Computed values

DFT-PBEsol gives Sr [#229] a mean linear thermal expansion coefficient at 300 K of 25.24 10⁻⁶/K, a mean Grüneisen parameter at 300 K of 1.181, a heat capacity at constant pressure at 300 K of 26.23 J/(mol K) and an entropy at 298.15 K of 54.58 J/(mol K). As measured, Sr (Fm-3m) has a linear thermal expansion coefficient of 23 10⁻⁶/K, a Grüneisen parameter of 0.9, a heat capacity of 26.4 J/(mol K) (298 K) and a standard entropy of 54.4 J/(mol K) (298 K).
PET-OMAD-S (machine-learned potential) gives PdPt₃ intermetallic [#221] a mean linear thermal expansion coefficient at 300 K of 9.407 10⁻⁶/K, a mean Grüneisen parameter at 300 K of 2.669, a heat capacity at constant pressure at 300 K of 98.32 J/(mol K) and an entropy at 298.15 K of 153.28 J/(mol K).
PET-OMat, quasi-harmonic to first order, at constant pressure (on a structure that the potential relaxed and DFT didn't) predicts that LaPO₄ [#63] has a heat capacity at constant pressure at 300 K by a learned potential of 105.6 J/(mol K). As measured, LaPO4 (P21/c) has a heat capacity of 101.3 J/(mol K) (298 K, calorimetry).
PBEsol, harmonic gives the lanthanum beryllium oxide La₂Be₂O₅ [#15] a ratio of the lowest phonon gap's upper edge to its lower (1 if there is no gap) by PBEsol of 1, a zero-point energy by PBEsol of 74.8 meV per atom and a vibrational entropy at 298 K by PBEsol of 168.3 J/(mol K).
PET-MAD, quasi-harmonic to first order, at constant pressure (on a structure that the potential relaxed and DFT didn't) gives CdCN₂ [#166] a heat capacity at constant pressure at 300 K by a learned potential of 70.8 J/(mol K).
PET-OMAD-S (machine-learned potential) predicts that zinc-blende GaSb has a mean linear thermal expansion coefficient at 300 K of 6.760 10⁻⁶/K, a mean Grüneisen parameter at 300 K of 0.699, a heat capacity at constant pressure at 300 K of 47.88 J/(mol K) and an entropy at 298.15 K of 78.62 J/(mol K). Measurements on it find a linear thermal expansion coefficient of 6.1 10⁻⁶/K (cubic, single crystal, 300 K), a Grüneisen parameter of 0.75 (high-temperature value, thermal expansion), a heat capacity of 48.5 J/(mol K) (298.15 K) and a standard entropy of 18.48 cal/(mol K) (298 K).
PET-OMAD, quasi-harmonic to first order, at constant pressure (on a structure that the potential relaxed and DFT didn't) gives the yttrium sulfide Y₂S₃ [#167] a heat capacity at constant pressure at 300 K by a learned potential of 117.0 J/(mol K).
DFT-PBEsol gives the gallium aluminum arsenide Ga₂AlAs₃ [#119] a lowest optical phonon at the zone centre (negative if imaginary) of 70.25 cm⁻¹, a mean linear thermal expansion coefficient at 300 K of 5.439 10⁻⁶/K, a mean Grüneisen parameter at 300 K of 0.686, a heat capacity at constant pressure at 300 K of 137.64 J/(mol K) and an entropy at 298.15 K of 187.92 J/(mol K).
self-consistent phonons (a learned potential corrected by r2SCAN, on DFT's structure as the potential relaxed it when warm) gives delafossite InCuO₂ [#166] (temperature: 300) a vibrational free energy at 300 K by SCPH in a potential corrected to r2SCAN of 21.7 meV per atom, a vibrational entropy at 300 K by SCPH in a potential corrected to r2SCAN of 95.2 J/(mol K) and a temperature from which it is stable by SCPH in a potential corrected to r2SCAN of 0.0 K.
a learned potential, quasi-harmonic to first order, at constant pressure, on a structure that the potential relaxed and DFT didn't predicts that the thallium mercury iodide Tl₂HgI₄ [#4] has a heat capacity at constant pressure at 300 K by a learned potential of 181.3 J/(mol K).
r2SCAN, harmonic gives Ta₃AsTe₃ [#176] (element: Te) a ratio of the lowest phonon gap's upper edge to its lower (1 if there is no gap) by r2SCAN of 1.06, a zero-point energy by r2SCAN of 26.0 meV per atom, a vibrational entropy at 298 K by r2SCAN of 262.5 J/(mol K), a mean frequency of Te's vibrations by r2SCAN of 133 cm⁻¹, a mean force constant of Te by r2SCAN of 148 N/m and a root-mean-square displacement of Te along one axis at 0 K by r2SCAN of 0.0342 Å.
PET-OMAD-S (machine-learned potential) gives AgAl intermetallic [#166] a lowest optical phonon at the zone centre (negative if imaginary) of 66.32 cm⁻¹, a mean linear thermal expansion coefficient at 300 K of 17.44 10⁻⁶/K, a mean Grüneisen parameter at 300 K of 2.094, a heat capacity at constant pressure at 300 K of 48.64 J/(mol K) and an entropy at 298.15 K of 69.60 J/(mol K).
DFT-PBEsol gives bcc V a mean linear thermal expansion coefficient at 300 K of 8.124 10⁻⁶/K, a mean Grüneisen parameter at 300 K of 1.538, a heat capacity at constant pressure at 300 K of 24.59 J/(mol K) and an entropy at 298.15 K of 30.01 J/(mol K). Experimentally, it has a linear thermal expansion coefficient of 8.3 10⁻⁶/K (bcc, 273 to 373 K), a Grüneisen parameter of 1.29 (at normal volume (V/V0 = 1)), a heat capacity of 24.9 J/(mol K) (bcc, 293 K) and a standard entropy of 28.91 J/(mol K) (bcc, 298.15 K).
PBEsol, quasi-harmonic to first order, at constant pressure, with the electrons' part, if any gives LaTh₃ intermetallic [#221] a heat capacity at constant pressure at 300 K by PBEsol of 104.4 J/(mol K).
PET-OMat, anharmonic (SCPH), on a structure that the potential relaxed and DFT didn't predicts that TlCuSb2Te4 [R3m] (temperature: 600) has a vibrational free energy at 600 K by SCPH in a learned potential of -274.5 meV per atom, a vibrational entropy at 600 K by SCPH in a learned potential of 553.6 J/(mol K), a temperature from which it is stable by SCPH in a learned potential of 0.0 K and an anharmonicity σ, without zero-point motion, at 600 K by SCPH in a learned potential of 0.50.
PBEsol, quasi-harmonic to first order, at constant pressure gives LuTiN2 [R-3m] a heat capacity at constant pressure at 300 K by PBEsol of 79.6 J/(mol K).
PBEsol with the coupling to phonons predicts that the calcium rhodium phosphide CaRh₂P₂ [#139] has a Sommerfeld coefficient γ of 10.89 mJ/(mol K²). In experiments on it, the Sommerfeld coefficient is 10.7 mJ/(mol K²) (by heat capacity, on single crystals).
PET-OMAD-S (machine-learned potential) predicts that the hafnium magnesium boride HfMg₂B₆ [#166] has a mean linear thermal expansion coefficient at 300 K of 7.666 10⁻⁶/K, a mean Grüneisen parameter at 300 K of 1.487, a heat capacity at constant pressure at 300 K of 147.51 J/(mol K) and an entropy at 298.15 K of 113.67 J/(mol K).
DFT-PBEsol gives half-Heusler MgNiSb [F-43m] a lowest optical phonon at the zone centre (negative if imaginary) of 179.9 cm⁻¹, a mean linear thermal expansion coefficient at 300 K of 13.07 10⁻⁶/K, a mean Grüneisen parameter at 300 K of 1.689, a heat capacity at constant pressure at 300 K of 72.27 J/(mol K) and an entropy at 298.15 K of 94.92 J/(mol K).
DFT (LDA) predicts that AlB2-type HfB₂ has a lowest optical phonon at the zone centre (negative if imaginary) of 457.1 cm⁻¹, a mean linear thermal expansion coefficient at 300 K of 4.531 10⁻⁶/K, a thermal expansion coefficient across the c axis at 300 K of 3.785 10⁻⁶/K, a thermal expansion coefficient along the c axis at 300 K of 6.024 10⁻⁶/K, a mean Grüneisen parameter at 300 K of 1.367 and a heat capacity at constant pressure at 300 K of 47.85 J/(mol K). Experiment gives it a linear thermal expansion coefficient of 6.5 10⁻⁶/K (ceramic, 298 to 773 K), a linear thermal expansion coefficient of 6.39 10⁻⁶/K (polycrystal, in the basal plane, 298 to 1023 K, high-temperature X-ray diffraction), a linear thermal expansion coefficient of 6 10⁻⁶/K (along c, 300 K, high-temperature X-ray powder diffraction) and a heat capacity of 11.89 cal/(mol K) (293 K).
a learned potential, harmonic, at constant volume, on a structure that the potential relaxed and DFT didn't predicts that WTeO₆ [#148] (element: Te) has a harmonic heat capacity at 298 K by a learned potential of 142.4 J/(mol K).
PBEsol, harmonic, at constant volume gives the rubidium potassium cadmium antimonide RbK₂Cd₃Sb₃ [#189] (element: K) a harmonic heat capacity at 298 K by PBEsol of 220.5 J/(mol K).
PET-OMAD-S (machine-learned potential) gives NbP [I41md] (at 12 GPa) a lowest optical phonon at the zone centre (negative if imaginary) of 185.8 cm⁻¹, a mean linear thermal expansion coefficient at 300 K of 5.741 10⁻⁶/K, a mean Grüneisen parameter at 300 K of 1.657, a heat capacity at constant pressure at 300 K of 42.30 J/(mol K) and an entropy at 298.15 K of 41.14 J/(mol K).
r2SCAN, harmonic, at constant volume predicts that BeB₂O₄ [#9] has a harmonic heat capacity at 298 K by r2SCAN of 79.1 J/(mol K).